Simulation summary

TaMo2 in I4/mmm was studied in PET-OMAD-S (machine-learned potential), where its frequency of the lowest Γ-point optical mode (negative values denote imaginary frequencies) equals 160.2 cm^-1, its orientation-averaged linear thermal expansion coefficient α_L(300 K) equals 5.271 ×10⁻⁶ K⁻¹, its α_⊥c(300 K) equals 5.001 ×10⁻⁶ K⁻¹, its α_c at 300 K equals 5.809 ×10⁻⁶ K⁻¹, its mean Gruneisen parameter ⟨γ⟩ (300 K) equals 1.530 and its C_P(T = 300 K) equals 70.68 J/(mol K).
Within r²SCAN, quasi-harmonic to first order, at constant pressure, orthorhombic BeZnSi₂O₆ in C222 is found to have a r2SCAN-calculated heat capacity Cp at 300 K of 157 J/(mol K).
ZrBeSi in P-6m2 was studied in PET-MAD, harmonic (on a structure that the potential relaxed and DFT didn't), where its MLIP ratio of the top to the bottom of the first phonon gap (1 if gapless) equals 1.18, its zero-point energy from a machine-learned potential equals 64.7 meV per atom, its vibrational entropy at 298 K by a learned potential equals 58.5 J/(mol K) and its harmonic heat capacity at 298 K by a learned potential equals 58.2 J/(mol K).
Within LDA, MgAgSb in F-43m is found to have a frequency of the lowest Γ-point optical mode (negative values denote imaginary frequencies) of 143.2 cm^-1, an orientation-averaged linear thermal expansion coefficient α_L(300 K) of 15.10 ×10⁻⁶ K⁻¹, a mean Gruneisen parameter ⟨γ⟩ (300 K) of 1.825, a C_P(T = 300 K) of 73.92 J/(mol K) and an entropy S at T = 298.15 K of 116.28 J/(mol K). In experiments on it, the linear thermal expansion coefficient is 21 10⁻⁶/K (300 to 693 K, high-temperature powder X-ray diffraction).
Within a learned potential, harmonic, at constant volume, on a structure that the potential relaxed and DFT didn't, triclinic Sc₂PbRb₃O₄ in P1 is found to have a harmonic heat capacity at 298 K by a learned potential of 213 J/(mol K).
orthorhombic OsY₃ in Pnma was studied in PET-MAD corrected by r²SCAN, by thermodynamic integration, where its heat of fusion by a potential corrected by DFT equals 56.4 kJ/mol, its ΔV/V on melting (DFT-corrected MLIP) equals 2.7 % and its melting temperature T_m equals 1457 K.
LiMnGeF7 in P3 was studied in a learned potential, harmonic, on a structure that the potential relaxed and DFT didn't, where its MLIP ratio of the top to the bottom of the first phonon gap (1 if gapless) equals 1.04, its zero-point energy from a machine-learned potential equals 59.5 meV per atom and its vibrational entropy at 298 K by a learned potential equals 216 J/(mol K).
HoScB4 in Pmmm was studied in a learned potential, quasi-harmonic to first order, at constant pressure, on a structure that the potential relaxed and DFT didn't, where its heat capacity at constant pressure at 300 K by a learned potential equals 103.8 J/(mol K).